The ionization energy of silver is 731 kJ/mol.

Tables give the ionization energy of cadmium as 868 kJ/mol.